Computed values

[SevenNet-0 (machine-learned potential)] GeSiC (C2/m): energy of formation = 0.40 eV/atom
[r²SCAN] Na2Ag2Ge (Fdd2): density = 4.82 g/cm³, cohesive energy = 2.46 eV/atom
[r²SCAN] MnHf3N3 (P4/mmm): density = 12.60 g/cm³, energy above competing phases = 19 meV/atom, cohesive energy = 6.86 eV/atom, states at Fermi level = 0.30 per eV per atom
[r²SCAN+rVV10] lithium orthothiostannate (I222): density = 2.53 g/cm³, cohesive energy = 3.62 eV/atom; vs experiment: Li4SnS4 (orthorhombic, Pnma): density 2.552 g/cm³ (X-ray density)
[r²SCAN+U] Mn2Fe5O12 (P1): density = 5.13 g/cm³, energy above competing phases = 75 meV/atom
[GGA-PBEsol] chalcopyrite silver aluminium sulfide (I-42d) (remark: without LO-TO splitting): top optical phonon = 435 cm-1
[r²SCAN+rVV10] KAcO2 (R-3m): static permittivity = 15.6
[PET-MAD-S 1.6 (machine-learned potential)] Li8TeO3 (Pm-3m): highest zone-centre vibration of the computed cell = 725.1 cm⁻¹
[PBE+D4] potassium telluride (Fm-3m): volume = 45.8 Å³/atom; vs experiment: volume 45.15 Å³/atom (diffraction)
[r²SCAN+rVV10 with independent particles and HSE06's gap, at 589 nm] Sr3B2Se6 (R-3c): birefringence at 589 nm, if that lies below the direct gap = 0.439, refractive index at 589 nm, if that lies below the direct gap = 2.37
[HSE] Na2Zn2AsP (P-6m2): calculated least direct gap = 1.58 eV
[r²SCAN] CaMn2P2 (I4/mmm): largest atomic moment = 3.52 μB, magnetisation = 0.00 T, lead of parallel spins over the best other order = -307.8 meV per magnetic atom; vs experiment: CaMn2P2 (P-3m1): ordered moment 4.2 μB (single crystal, for Mn, 6 K, single-crystal neutron diffraction)
[a Pourbaix diagram (r²SCAN, with tabulated energies of ions and oxides)] Sr2GaSbO6 (R-3), pH: 7: driving force to decompose in water at pH 7 and 1.23 V = 0.20 eV per atom, share of its atoms other than O and H that dissolve or leave as gas at pH 7 and 1.23 V = 50 %, volume of the solids with oxygen that it turns into at pH 7 and 1.23 V, over its own = 0.5
[r²SCAN+rVV10] InAlTe3 (Cc): density = 5.14 g/cm³, energy above competing phases = -1 meV/atom, cohesive energy = 3.25 eV/atom
[r²SCAN] LiAcS2 (P212121): density = 4.50 g/cm³, cohesive energy = 4.80 eV/atom
[optB88-vdW] ScInN2 (P-4m2), +1% biaxial strain in the (001) plane, other dimensions held: mean electron mass = 0.27 m_e
[r²SCAN+rVV10] MnUNS (P4/nmm): largest atomic moment = 3.58 μB, magnetisation = 0.38 T, size of the spin polarisation at Fermi level = 100 %
[r²SCAN] HfMoSi4 (P4/mmm): energy of formation = -0.38 eV/atom
[an optimally tuned hybrid (PBE-based)] tellurite (tellurium dioxide): tuned share of exact exchange at short range = 23.5 %, spread of the Wannier function that it's tuned on = 0.90 Å²
[evGW0] K4Na2Al2H11 (P4mm): calculated band gap = 2.36 eV
[r²SCAN+U] CsIn2CrCl6 (Cm): density = 3.45 g/cm³, energy above competing phases = 41 meV/atom
[r²SCAN] NaNiAsO4 (R-3): volume = 13.3 Å³/atom
[rev-vdW-DF2] tungsten sulfoselenide (C2/m), 2D sheet, 1 layer: cleavage energy = 0.38 J/m2
[r²SCAN] CaCO3 (Pnma): volume = 12.4 Å³/atom; vs experiment: volume 11.35 Å³/atom (diffraction)